Computed values

compound & symmetry & system & theory & remark & result & measured \\
\hline
Sr₂Ac₃PaN₆ & #12 & - & DFT (r2SCAN) & - & electron effective mass m_n* (density of states) 1.5 mₑ; N_C (300 K) 4.5e+19 per cm³; energy difference between the first and second conduction bands 0.58 eV; m_h* 1.2 mₑ; hole DOS mass m_dh 3.4 mₑ; N_V (300 K) 1.6e+20 per cm³ & - \\
Ca₂NiAsO₆ & #11 & - & r²SCAN+U & - & electron effective mass along [010] 2.0 mₑ; effective electron mass m*_e (∥ [101̄]) 3.7 mₑ & - \\
Ag₂InGaSe₄ & #82 & antisite indium on the silver sublattice (In(Ag)), Wyckoff position 2a at (0, 0, 0), chemical potentials most favourable to the defect & r²SCAN+rVV10 with HSE06 band edges & further charges may be stable & formation energy with the Fermi level at midgap 0.44 eV & - \\
Pd12InSn3 & P4/mmm & - & DFT (r2SCAN) & - & 400–700 nm absorption cross section per volume of a sphere in water in the small-particle limit 14 μm²/μm³; 700–1350 nm absorption cross section per volume of a sphere in water in the small-particle limit 2.7 μm²/μm³ & - \\
Pd2B & Pnnm & Pd 3d core level, reference: palladium, in space group 225 & DFT (r2SCAN) & - & core-level binding energy referenced to the Fermi level 336.81 eV; core-level binding energy shift 1.73 eV; core-level binding energy shift due to initial-state effects 1.05 eV; final-state relaxation component of ΔBE 0.68 eV & - \\
Ba2AgPuO6 & C2/m & - & r²SCAN+U & - & average volume of silver atoms by Bader partitioning 16.3 Å^3; average volume of barium atoms by Bader partitioning 23.8 Å^3; average volume of plutonium atoms by Bader partitioning 12.8 Å^3; average volume of oxygen atoms by Bader partitioning 13.9 Å^3 & - \\
La2NiTiO6 & P21/c & - & r²SCAN+U & - & maximum spin moment within an atomic sphere 1.69 μB; total energy of the lowest non-AM ordering minus that of the lowest AM ordering -5.6 meV per magnetic atom & ordered moment 2.05 μB (for Ni, 1.5 K, neutron powder diffraction) \\
Li₅FeBr₈ & #65 & - & hybrid DFT (HSE06) & - & maximum magnitude of the atomic-sphere moment μ(Fe) 4.08 μB; maximum magnitude of the atomic-sphere moment μ(Br) 0.10 μB & - \\
BaInSn (101̄4) & #194 & - & DFT (r2SCAN) & on (10−14), with the saddle 0.05 eV below the gas & energy barrier for dissociating gaseous CO₂ on the surface (r²SCAN) 0.00 eV & - \\
NiIrCu2 & P4mm & - & DFT (r2SCAN) & - & local magnetic moment on Ni 0.74 μB; local magnetic moment on Ir 0.67 μB & - \\
Zr₂Ni₂GeSb & #122 & - & DFT-PBEsol & - & mean density of states in a window of roughly ±0.4 eV centred on E_F 0.394 states/eV per atom & - \\
Ta2Zn3Al3 & Pmmm & - & DFT (r2SCAN) & - & reflectance at 450 nm 47 %; reflectance at 550 nm 46 %; reflectance at 633 nm 46 %; reflectance at 650 nm 46 % & - \\
HfMoCr₄ & #216 & - & DFT (r2SCAN) & - & avg. Bader charge (Hf) 1.40 e; avg. Bader charge (Mo) -0.16 e; avg. Bader charge (Cr) -0.31 e & - \\
GaBF4 & Pnma & - & DFT (r2SCAN) & - & energy above the ground-state hull 11 meV per atom; cohesion energy 4.72 eV atom⁻¹; density 3.10 g/cc & - \\
Y2In3Al3 & Pmmm & - & DFT (r2SCAN) & - & yttrium 4d occupation number per atom 2.5; centre of gravity of the occupied Y 4d states with respect to the Fermi energy -2.38 eV; indium 5s occupation number per atom 1.0; centre of gravity of the occupied In 5s states with respect to the Fermi energy -5.96 eV; indium 5p occupation number per atom 2.0; centre of gravity of the occupied In 5p states with respect to the Fermi energy -3.34 eV & - \\
Sc10Sn3Sb3 & P-62m & neutral Sc-on-Sn antisite, 32-atom cell & DFT (r2SCAN) & - & mean density of states in a window of roughly ±0.4 eV centred on E_F 0.894 states/eV per atom & - \\
La4AgC & C2/c & - & DFT (r2SCAN) & - & average volume per atom 30 Å³/atom & - \\
K₆EuBr₈ & #225 & - & r²SCAN with spin–orbit coupling & - & Eu orbital moment for magnetization along the a axis -0.007 μB & - \\
CuHg₂F₈ & #12 & - & hybrid DFT (HSE06) & - & maximum magnitude of the atomic-sphere moment μ(Cu) 1.16 μB; maximum magnitude of the atomic-sphere moment μ(F) 0.15 μB & - \\
CdInGa4 & I-4m2 & - & r²SCAN+SOC & - & mean density of states in a window of roughly ±0.4 eV centred on E_F 0.355 states/eV per atom & - \\
La2Y5Hf6N15 & Cm & (010) surface & DFT (r2SCAN) & - & specific surface energy 2.1 J/m² & - \\
LaRh₂P₂ & #129 & - & DFT (r2SCAN) & - & phonon cutoff frequency 383 cm⁻¹; ⟨ω_ph⟩ 196 cm⁻¹; Debye temp. (from avg. phonon frequency) 376 K; largest phonon band gap 18 cm⁻¹; ZPVE 36.5 meV per atom; specific heat at constant volume at 298 K 0.281 J g⁻¹ K⁻¹ & - \\
C8H14CdCl2N6O2 & P-1 & - & r²SCAN+rVV10 & - & first-neighbor distance r(N–H) 1.01 Å; first-neighbor distance r(C–H) 1.09 Å; first-neighbor distance r(C–O) 1.22 Å; first-neighbor distance r(C–N) 1.32 Å; first-neighbor distance r(Cd–N) 2.21 Å; first-neighbor distance r(H–Cl) 2.38 Å & - \\
RhPdCu₆ & #123 & - & DFT (r2SCAN) & - & principal EFG component V_zz at the Rh site -1.91 ×10²¹ V/m²; EFG asymmetry (Rh) 0.00; principal EFG component V_zz at the Pd site 0.37 ×10²¹ V/m²; EFG asymmetry (Pd) 0.00; absolute value of the nuclear quadrupole coupling constant of palladium 5.86 MHz; highest ν_NQR(Pd) 1.76 MHz & - \\
Pd₂NiAu & #123 & mercury at the gold position (Hg(Au)), 1/8 substitution & DFT-PBEsol & - & a-axis lattice constant 2.793 Å; unit cell dimension c 7.314 Å; average bond length at the dopant site (12 nearest neighbors) 2.833 Å; volumetric strain based on volume per atom 0.492 % & - \\
Mg₃Rh₄Sb (101̄1) & #166 & terminated by Rh over Mg, Rh and Sb & DFT (r2SCAN) & - & work function Φ 3.9 eV & - \\
marcasite-type RuTe₂ & #58 & bromine at the tellurium position (Br(Te)) & r²SCAN with HSE06 band edges & - & (+/0) donor level above the valence band 0.46 eV; (+/0) donor level below the conduction band 0.62 eV; (0/-) acceptor level above the valence band 0.80 eV; (0/-) acceptor level below the conduction band 0.28 eV & - \\
double perovskite Ba₂YSbO₆ & #225 & silicon at the antimony position (Si(Sb)) & r²SCAN with HSE06 band edges & further charges may be stable & (0/-) acceptor level above the valence band 1.42 eV; (0/-) acceptor level below the conduction band 4.31 eV & - \\
a-Ge–As–Te (11 at.% Ge, 16 at.% As and 73 at.% Te) & - & - & r²SCAN+rVV10 & a learned potential made the glass & average BEC of As 0.98 e; average BEC of Ge 2.06 e; average BEC of Te -0.52 e & - \\
Y₂Sc₂Ge₂O & #139 & - & DFT (r2SCAN) & - & first-neighbor distance r(Sc–O) 2.11 Å; first-neighbor distance r(Y–O) 2.71 Å; first-neighbor distance r(Sc–Ge) 2.92 Å & - \\
Ba2AuAlO4 & P4/mmm & - & hybrid DFT (HSE06) & - & calculated band gap 3.0 eV & - \\
MoBr₃ & #59 & - & vdW-DF3-opt2 & - & formation enthalpy -0.5 eV atom⁻¹ & MoBr3 (phase not stated): formation enthalpy -284 kJ/mol (298 K) \\